Values from experiment

ZrN (cubic, Fm-3m, 8 atoms per cell, powder) was studied experimentally, and its unit cell volume equals 95.82 Å³.
As measured, H2C2NO (Pbca, Z = 8, 130 K, diffraction) is found to have a unit cell volume of 490.1 Å³.
As measured, EuMo6S8 (Chevrel, R-3, hexagonal axes, 45 atoms per cell, hexagonal cell) is found to have a unit cell volume of 843.8 Å³.
MnS (α, B1, Fm-3m, Z = 4, above Néel temperature) was studied experimentally, and its unit cell volume equals 142.5 Å³.
As measured, Zr (ω, P6/mmm, 3 atoms per cell, 298 K, metastable, recovered from high pressure) is found to have a unit cell volume of 68.28 Å³.
SrMg2 (MgZn2 type (C14), P63/mmc, 12 atoms per cell) was studied experimentally, and its unit cell volume equals 376.8 Å³.
As measured, Li2O (Fm-3m, Z = 4, diffraction) is found to have a unit cell volume of 99.06 Å³.
MnCu2Sn (Fm-3m, 16 atoms per cell, diffraction) was studied experimentally, and its unit cell volume equals 235.6 Å³.
As measured, CuGaSe2 (chalcopyrite, I-42d, 16 atoms per cell, 298 K) is found to have a unit cell volume of 347.5 Å³.
Cs2MgSn3Se8 (P212121, Z = 4, 293 K, diffraction) was studied experimentally, and its unit cell volume equals 1864 Å³.
Sm4GaSbS9 (Aea2, 120 atoms per cell, 293 K, diffraction) was studied experimentally, and its unit cell volume equals 2702 Å³.
As measured, C18H16BrS8 (P-1, 43 atoms per cell, 293 K, diffraction) is found to have a unit cell volume of 531 Å³.
As measured, Ni5Hf (fcc, F-43m, Z = 4) is found to have a unit cell volume of 299.4 Å³.
As measured, C16H16O14U (P-1, 47 atoms per cell, 150 K, diffraction) is found to have a unit cell volume of 457.1 Å³.
As measured, PrCrO4 (I41/amd, Z = 4, diffraction) is found to have a unit cell volume of 346.7 Å³.
CrO(OH) (grimaldiite, R-3m, hexagonal axes, 12 atoms per cell) was studied experimentally, and its unit cell volume equals 102.5 Å³.
Cs2AgI3 (Pnma, Z = 4, diffraction) was studied experimentally, and its unit cell volume equals 1095 Å³.
As measured, PuSn3 (Cu3Au type, Pm-3m, Z = 1, X-ray diffraction) is found to have a unit cell volume of 99.25 Å³.
Nd3IrO7 (Cmcm, Z = 4, diffraction) was studied experimentally, and its unit cell volume equals 608.1 Å³.
KNiF3 (Pm-3m, 5 atoms per cell) was studied experimentally, and its unit cell volume equals 64.58 Å³.
SrPd2Sb2 (high-temperature form, ThCr2Si2 type, I4/mmm, Z = 2) was studied experimentally, and its unit cell volume equals 226 Å³.
As measured, TmAgGe (P-62m, Z = 3, powder X-ray diffraction at room temperature) is found to have a unit cell volume of 178.8 Å³.
H6C5N2 (I-4, 208 atoms per cell, 123 K, diffraction) was studied experimentally, and its unit cell volume equals 2046 Å³.
GdAuPb (F-43m, Z = 4) was studied experimentally, and its unit cell volume equals 311 Å³.